Calculated properties

crystal, space group, case, theory, result, expt.
BaISe, Immm, -, r2SCAN, lattice parameter a 4.676 Å; unit-cell edge length b 6.824 Å; c-axis lattice parameter 15.66 Å; density 4.561 g/cm³; mean NN distance 3.090 Å, -
Ba3Tb2P4S16, Pbcn, -, HSEsol, lattice parameter a 19.001 Å; unit-cell edge length b 10.236 Å; c-axis lattice parameter 12.564 Å, "a = 19.113, b = 10.261, c = 12.616 Å (293 K, diffraction, on the paper's own axes)"
AgGeInSe₄, I4̄, uniaxial strain ∥ [001]: +0.5%, HSE06, lattice parameter a 5.850 Å; c-axis lattice parameter 11.06 Å; density 5.363 g/cm³; mean NN distance 2.453 Å; shortest Se–neighbor distance in the first coordination shell 2.376 Å; d_max from Se to its first coordination shell 2.682 Å, -
InSn2Se4, I-42d, -, r2SCAN, lattice parameter a 9.949 Å; c-axis lattice parameter 8.129 Å; density 5.516 g/cm³; mean NN distance 2.688 Å; shortest nearest-neighbor distance 2.640 Å, -
manganese iridium cobalt germanide (MnIrCoGe), F4̄3m, "silver incorporated on the iridium sublattice, 1 in every 8 substituted", r2SCAN, lattice parameter a 5.953 Å; avg. dopant–NN distance (8 neighbors) 2.635 Å; per-atom volume change ΔV/V0 1.508 %, -
copper aluminate, Fd3̄m, -, vdW-DF3-opt2, lattice parameter a 8.113 Å, a = 8.064 Å (spinel)
PtCl3I, C2/m, +2.4% biaxial strain in the (001) plane, rVV10, lattice parameter a 11.40 Å; unit-cell edge length b 7.834 Å; c-axis lattice parameter 7.868 Å; density 5.528 g/cm³; mean NN distance 2.455 Å; shortest Cl–neighbor distance in the first coordination shell 2.367 Å, -
intermetallic CaCu₂Ga, R3̄m, -, r2SCAN, lattice parameter a 4.198 Å; c-axis lattice parameter 14.88 Å; density 5.197 g/cm³; mean NN distance 2.552 Å, -
Pt₅Se₉Te, Cm, -, r2SCAN+D3(BJ), lattice parameter a 12.27 Å; unit-cell edge length b 3.767 Å; c-axis lattice parameter 14.04 Å; density 9.439 g/cm³; mean NN distance 2.523 Å; cell angle beta (conventional cell) 100.4 deg, -
intermetallic ScAuSn, P6̄2m, -, r2SCAN, lattice parameter a 7.316 Å; c-axis lattice parameter 4.097 Å; density 9.458 g/cm³; mean NN distance 2.785 Å; minimum distance from Au to any other atom 2.702 Å, -
intermetallic RhNi₂Mg₃, P4/mmm, -, r2SCAN, lattice parameter a 3.064 Å; c-axis lattice parameter 8.986 Å; density 5.770 g/cm³; mean NN distance 2.627 Å, -
gadolinium copper oxide (GdCuO₃), R3̄c, "cadmium incorporated on the copper sublattice, 1 in every 8 substituted", PBEsol, lattice parameter a 5.515 Å; c-axis lattice parameter 12.69 Å; avg. dopant–NN distance (6 neighbors) 2.175 Å; per-atom volume change ΔV/V0 4.298 %, -
intermetallic Ba₂Ag, I4/mmm, -, r2SCAN, lattice parameter a 4.140 Å; c-axis lattice parameter 15.31 Å; density 4.841 g/cm³; mean NN distance 3.511 Å; shortest nearest-neighbor distance 3.511 Å, -
Li3VO4, I-42m, -, PBEsol, lattice parameter a 4.419 Å; c-axis lattice parameter 8.618 Å; density 2.679 g/cm³; mean NN distance 1.811 Å, -
iron cobalt silicide (FeCoSi), Pnma, "germanium incorporated on the silicon sublattice, 1 in every 8 substituted", PBEsol, lattice parameter a 4.820 Å; unit-cell edge length b 3.739 Å; c-axis lattice parameter 7.063 Å; avg. dopant–NN distance (10 neighbors) 2.439 Å; per-atom volume change ΔV/V0 1.535 %, -
vanadium rhodium silicide (V₅RhSi₂), P4̄m2, -, r2SCAN, lattice parameter a 4.647 Å; c-axis lattice parameter 4.735 Å; density 6.719 g/cm³; mean NN distance 2.393 Å, -